DFT results

[r2SCAN] Ni2ZrSi (space group Cmcm, no. 63): volume = 14 Å³ per atom
[LDA] Ag2CuAl9 (space group P-3m1, no. 164): volume = 16 Å³ per atom
[r2SCAN] LiSc2CoC4 (space group Immm, no. 71): volume = 11 Å³ per atom
[r2SCAN+rVV10] RbLiSbCl6 (space group P312, no. 149): volume = 30 Å³ per atom
[r2SCAN] CsBaIrH6 (space group F-43m, no. 216): volume = 16 Å³ per atom
[r2SCAN] MnCuAl2 (space group I4/mmm, no. 139): volume = 13 Å³ per atom
[r2SCAN] Pu2C3-type lutetium sesquicarbide (space group I-43d, no. 220): volume = 13 Å³ per atom
[r2SCAN] SrZnV2O7 (space group P21/c, no. 14): volume = 13 Å³ per atom
[r2SCAN] Tl3CdNi4O14 (space group R-3m, no. 166): volume = 11 Å³ per atom
[r2SCAN] Nb4CoSi (space group I422): volume = 16 Å³ per atom
[HSE06+D3] SbOBr (space group P4/nmm): volume = 20 Å³ per atom
[PBEsol] FePd2Ge3 (space group Pnma, no. 62): volume = 15 Å³ per atom
[PBEsol] K2SrZn2S4 (space group C2/m): volume = 25 Å³ per atom
[rVV10] CrSeTe (space group P3m1, no. 156): volume = 24 Å³ per atom
[MS-PBEl] TaTiCo2 (space group P4/mmm), 1 + 1 superlattice (remark: doubtful): volume = 14 Å³ per atom
[r2SCAN] monoclinic yttrium oxytungstate: volume = 12 Å³ per atom [expt.: Y2WO6 (P212121): volume 13.01 Å³/atom (diffraction)]
[PBEsol] Zr3PdNiCuAl3 (space group P-6, no. 174), -0.75% biaxial strain parallel to (11-20): volume = 16 Å³ per atom
[TM] CoN (space group F-43m), -1.5% uniaxial strain along [110]: volume = 9 Å³ per atom
[PBEsol] Cr3N (space group P6322, no. 182): volume = 10 Å³ per atom
[r2SCAN+rVV10] In2SnTe4 (space group I-4, no. 82): volume = 35 Å³ per atom
[r2SCAN] Zr2Au (space group I4/mcm, no. 140): volume = 21 Å³ per atom [expt.: Zr2Au (I4/mmm): volume 20.52 Å³/atom (diffraction)]
[r2SCAN] AgCuZrSe3 (space group Cmcm, no. 63): volume = 21 Å³ per atom
[PBEsol] BaSrTa2O6 (space group P4/mmm, no. 123): volume = 13 Å³ per atom
[r2SCAN] Mn3B4 (space group Immm, no. 71), under 8 GPa pressure: volume = 8 Å³ per atom [expt.: Mn3B4 (Immm) at ambient pressure: volume 8.24 Å³/atom (diffraction)]
[r2SCAN+U] Y4Ni3FeO12 (space group P-1, no. 2): volume = 11 Å³ per atom
[r2SCAN] YInAl2N4 (space group I-4, no. 82): volume = 13 Å³ per atom
[r2SCAN] LaMgSiH (space group P4/nmm, no. 129): volume = 19 Å³ per atom
[r2SCAN] Ni2Cu4Sn5 (space group C2/c, no. 15): volume = 17 Å³ per atom
[r2SCAN] CaNd2Os3Si9 (space group Cmmm, no. 65): volume = 19 Å³ per atom
[r2SCAN] La2NbO5 (space group C2/m, no. 12): volume = 16 Å³ per atom
[r2SCAN] La2Ni3AlGe4 (space group P-4m2, no. 115): volume = 18 Å³ per atom
[r2SCAN+rVV10] C13H13CuKN2O3S (space group P-1, no. 2): volume = 10 Å³ per atom